formula  symmetry  system  functional  remark  theoretical band gap [eV]  expt.
monoclinic Sr2N2H  #15  -  PBEsol  -  0.00  -
monoclinic C16H28AgN2O2  #15  -  HSE06+D3(BJ)  doubtful: the cells may be in different spin or electronic states, so their differences needn't come from the stated change  0.00  -
Ba3Zn2Ge4  -  (110) thin film, about 8 Å thick (on the ordered crystal's own axes)  HSE06  -  0.00  -
CdP2  Pna21  +1% biaxial strain in the (100) plane  HSE06  -  2.15  unstrained CdP2 (P43212): band gap = 2.06 eV (single crystal, 300 K)